In experiments on ScNbO4 (P2/c), the band gap is 4.8 eV (monoclinic wolframite-type, powder, UV-vis diffuse reflectance). DFT-HSE06 predicts that wolframite-type ScNbO4 has a calculated least direct gap of 5.16 eV and a calculated band gap with spin-orbit coupling of 5.13 eV.

r²SCAN with the coupling to phonons gives LiY2MgRh8 in P-4m2 a Sommerfeld coefficient γ in r2SCAN of 46.64 mJ/(mol K²).